HSE06 gives RbK2Na3Br6 (space group C2/m) a calculated band gap of 5.47 eV.
MACE-MPA-0 (machine-learned potential) gives monoclinic In2CaSr2As4 (space group C2/m) a formation energy of -0.80 eV/atom.
GW (G0W0 from r²SCAN) predicts that hexagonal Al5C3N (space group P6_3/mmc) has a calculated band gap of 2.66 eV. In experiments on Al5C3N (alloy, P63/mmc), the band gap is 2.2 eV.
r²SCAN+U gives NiMgSiO4 olivine (calculated at 300 K) a lattice thermal conductivity within one 100 nm grain (a) of 5.0 W/(m K), a lattice thermal conductivity within one 100 nm grain (b) of 7.5 W/(m K) and a lattice thermal conductivity within one 100 nm grain (c) of 7.9 W/(m K).
r²SCAN + SOC predicts that positive charge carriers (holes) in monoclinic IrSbSe4 (space group C2/m) (remark: The undoped crystal's own electrons and holes change the coefficient by 10 μV/K or more up to 10¹⁸ per cm³ at 600 K and up to 10¹⁹ at 900 K, and the second set's often at heavier doping and lower temperature too. Those values hang on the gap, and on giving electrons and holes the same relaxation time. r2SCAN usually makes a gap too narrow. HSE06 gives these bands a gap of 0.95 eV) has a highest power factor over relaxation time (300 K) of 15 ×10¹⁰ W/(m K² s), a highest power factor over relaxation time (600 K) of 36 ×10¹⁰ W/(m K² s) and a highest power factor over relaxation time (900 K) of 54 ×10¹⁰ W/(m K² s).
AM05 predicts that monoclinic Cu6ZnMg2Ba3 (space group C2/m) (remark: doubtful: it includes the strain energy of another functional's geometry) has a formation energy of -0.02 eV/atom.
HSE06 + SOC gives positive charge carriers (holes) in orthorhombic ZrInAgS4 (space group Imma) a Seebeck coefficient at 600 K (doping 1e+18 per cm³) of 726 μV/K, a Seebeck coefficient at 600 K (doping 1e+19 per cm³) of 528 μV/K, a Seebeck coefficient at 600 K (doping 1e+20 per cm³) of 333 μV/K and a Seebeck coefficient at 600 K (doping 1e+21 per cm³) of 149 μV/K.
r2SCAN predicts that tetragonal HfSc8 (space group I4/mmm) has a net magnetic moment of 0.00 μB/atom.
r2SCAN predicts that melilite-type CuBa2Ge2O7 has a rms displacement along one axis at 0 K (Ba) of 0.040 Å, a rms displacement along one axis at 0 K (Cu) of 0.046 Å, a rms displacement along one axis at 0 K (Ge) of 0.038 Å and a rms displacement along one axis at 0 K (O) of 0.065 Å.
HSE06 predicts that monoclinic Bi2ErNa3Se6 (space group C2/m) (remark: 4f levels left out) has a calculated least direct gap of 2.63 eV.
r2SCAN gives silicon(100) with a vanadium disilicide overlayer an interface energy of 1.69 J/m².
r2SCAN predicts that rhombohedral ZrHfN2 (space group R-3m) has a shear modulus of 161 GPa and a Young's modulus of 404 GPa.